Simulation summary

* monoclinic CaScGe₂ (No. 11): PBEsol atomic volume 21.0 Å³/atom
* orthorhombic SiS2 (Ibam), +1.2% uniaxial strain along [100]: LDA atomic volume 22.6 Å³/atom; vs observed: unstrained SiS2 (Ibam): volume = 24.65 Å³/atom (diffraction)
* tetragonal BaSrHfSnO₆ (No. 84): PBE atomic volume 14.3 Å³/atom
* rocksalt SrS: optB86b-vdW atomic volume 27.0 Å³/atom; vs observed: volume = 27.14 Å³/atom (diffraction)
* rhombohedral Li₇Al₃SiAs (No. 160): PBE atomic volume 16.2 Å³/atom
* orthorhombic TaMo (No. 65): r2SCAN atomic volume 16.7 Å³/atom
* Mg2Si (Fm-3m), +3% uniaxial strain along [001]: PET-OMat-S (machine-learned potential) atomic volume 21.9 Å³/atom; vs observed: unstrained Mg2Si (Fm-3m): volume = 21.22 Å³/atom (diffraction)
* hexagonal Zr₃Be₃Si₂B (No. 189): r2SCAN atomic volume 13.6 Å³/atom
* monoclinic Bi₄CuCoO₈ (No. 13): r2SCAN atomic volume 14.9 Å³/atom
* triclinic VNICl₃ (No. 2): r2SCAN+D4 atomic volume 26.3 Å³/atom
* hexagonal KAs₄O₆Br (No. 191): PBEsol atomic volume 18.0 Å³/atom; vs observed: volume = 17.86 Å³/atom (diffraction)
* monoclinic K₂CeBr₆ (No. 12): r2SCAN+rVV10 atomic volume 34.4 Å³/atom
* CeCoC2 (Cc): r2SCAN atomic volume 12.8 Å³/atom
* tetragonal BaFeH₈ (No. 119): r2SCAN atomic volume 9.3 Å³/atom
* tetragonal KBCl₄ (No. 121): PBE atomic volume 29.6 Å³/atom
* CuTe2I (P21/c): PET-OMAD-S (machine-learned potential) atomic volume 30.4 Å³/atom; vs observed: volume = 30.99 Å³/atom (diffraction)
* cubic CsIn (No. 227): PBE atomic volume 41.6 Å³/atom
* orthorhombic Ti₂Ni₅Pt (No. 63): PBEsol atomic volume 11.9 Å³/atom
* trigonal Ag₃Ga (No. 164): CHGNet 0.3.0 (machine-learned potential) atomic volume 17.8 Å³/atom
* monoclinic CsAsF₄ (No. 4): r2SCAN atomic volume 20.9 Å³/atom; vs observed: volume = 21.10 Å³/atom (diffraction)
* RbIO3 (R3m): r2SCAN+rVV10 atomic volume 18.0 Å³/atom; vs observed: RbIO3 (Pm-3m): volume = 18.47 Å³/atom (diffraction)
* chalcopyrite LiGaSe₂: r2SCAN atomic volume 23.3 Å³/atom; vs observed: LiGaSe2 (Pna21): volume = 22.98 Å³/atom (diffraction)
* trigonal Fe₃(OH)Cl₅ (No. 157): r2SCAN+rVV10 atomic volume 18.0 Å³/atom
* orthorhombic BaCaGe (No. 62): PBE atomic volume 33.8 Å³/atom